DFT results

fluorite-type LuH2 (Fm-3m) by PBE → lowest optical-branch frequency at the BZ center (negative for an imaginary mode) 955.1 cm^-1
ε-titanium(II) hydride (I4/mmm), at 2.5 GPa by r2SCAN → N(E) within ~0.2 eV of EF 0.316 states/eV per atom, Fermi velocity averaged over the Fermi surface 2.894 10⁵ m/s, unscreened plasma energy averaged over polarisation directions 3.300 eV, ħω_p,ab 3.229 eV, Drude plasma energy ħω_p along the c axis 3.438 eV, bulk resistivity × MFP, directional mean 15.86 10⁻¹⁶ Ω m²
VCo3B6 (Amm2) by r2SCAN → formation energy -0.3 eV atom⁻¹
ordered Na0.5Li1.5Te (Pn-3m) by PET-OMAD-S (machine-learned potential) → GH 9.94 GPa, Young's modulus E in the Hill approximation 26.58 GPa, Γ-point frequency of the computational cell's topmost phonon branch 322.6 cm^-1, mixing energy relative to Li2Te and Na2Te in the Fm-3m structure 44.03 meV/atom, Poisson's ratio (Hill) 0.337, vL (polycrystal) 3.510 km s⁻¹
hexagonal trisodium phosphide (P63/mmc) by PBEsol → calculated E_gap 0.4 eV
YMgGa (P4/nmm) by LDA → mean atomic volume 22 Å3/atom [lab value: YMgGa (P-62m): volume 22.47 Å³/atom (293 K, diffraction)]
NaAlS2 (P3m1) by PBE (remark: doubtful) → directional harmonic mean hole mass ⟨1/mh*⟩⁻¹ 0.958 m0
L11 NiCu by PBEsol → magnetic moment per atom 0.1 Bohr magnetons per atom
BaAl3Sn (I4mm), wavelength: 633, thickness: 10 by PBEsol, for the best-conducting or the mean polarisation → lowest plasmon resonance energy (max-conductivity or avg. polarization) 11.43 eV
PbCuF4 (I4/mcm) by r2SCAN → highest magnetic moment on any atom 0.75 Bohr magnetons, magnetisation μ0M 0.00 T, energy of the lowest non-ferromagnetic order relative to the ferromagnetic state -2 meV per magnetic atom
CuMn2O4H (C2/m) by r2SCAN → ρ_calc 4.84 g/cc, decomposition energy ΔEd (compound minus competing phases) 21 meV/atom, cohesive energy 4.60 eV atom⁻¹
K4ScCr2F12 (Imma) by r2SCAN+U → magnetic moment per atom 0.0 Bohr magnetons per atom
HfCu2Si2 (P4/nmm) by r2SCAN → mean atomic volume 14 Å3/atom
Ti6Mn7H2 (C2) by r2SCAN → highest magnetic moment on any atom 2.98 Bohr magnetons
CdCuSi (P63/mmc) by r2SCAN → N(E) within ~0.2 eV of EF 0.363 states/eV per atom, unscreened plasma energy averaged over polarisation directions 8.325 eV, ħω_p,ab 7.696 eV, Drude plasma energy ħω_p along the c axis 9.458 eV, bulk resistivity × MFP, directional mean 7.991 10⁻¹⁶ Ω m², (ρλ)_ab 9.233 10⁻¹⁶ Ω m²
K2InBi (I41cd) by r2SCAN → ρ_calc 4.20 g/cc, cohesive energy 1.98 eV atom⁻¹